First-principles data

Formula & Space group & Case & observed & Method & Result \\
\hline
La$_{4}$Ti$_{3}$O$_{12}$ & R$\bar{3}$ & pressurized to 12 GPa & La4Ti3O12 (R-3) at ambient pressure: band gap = 3.9 eV (powder, diffuse reflectance) & r2SCAN & calculated direct band gap 3.409 eV \\
Ga$_{2}$RuO$_{3}$(O$_{2}$)$_{2}$ & C2/m & - & - & r2SCAN+rVV10 & highest magnetic moment on any atom 0.56 μB; volume magnetization μ$_{0M}$ 0.00 T; magnetic energy difference ΔE = E$_{other}$ − E$_{FM}$ (lowest-energy other order) -54 meV per magnetic atom \\
Ti$_{2}$NbGe$_{2}$ & P4/mbm & - & - & r2SCAN & Re ε$_{r}$ at 633 nm wavelength 5.0; ε$_{2}$ at 633 nm 19 \\
ErYCBr$_{2}$ & P3m1 & - & - & r2SCAN+rVV10 shifted to the HSE06 gap & refractive index for 589 nm light polarised normal to the c axis 2.57; refractive index n$_{c}$ at 589 nm 2.63 \\
PdInTaO$_{6}$ & P4$_{2}$nm & - & - & r2SCAN & C$_{11}$ 258 GPa; C$_{12}$ 197 GPa; C$_{13}$ 159 GPa; C$_{33}$ 428 GPa; C$_{44}$ 89.6 GPa; C$_{66}$ 195 GPa \\
Ti$_{4}$CrCo$_{3}$ & P4/mmm & - & - & r2SCAN & bare Drude plasma energy 3.60 eV; lowest principal unscreened plasma frequency 2.67 eV; first (lowest) plasmon energy 16.54 eV; solar absorptance at zero transmittance 47 %; visible transmittance T$_{vis}$ at a film thickness of 10 nm 18 %; hyperbolic window width 0.00 eV \\
CaIrF$_{6}$·2H$_{2}$O & P2$_{1}$/c & - & - & HSE06 & maximum absolute site-projected moment within Ir spheres 0.53 μB \\
TeS$_{2}$ (tellurium disulfide) & C2 & - & - & GW (G0W0@HSE06) & calculated direct band gap 3.211 eV \\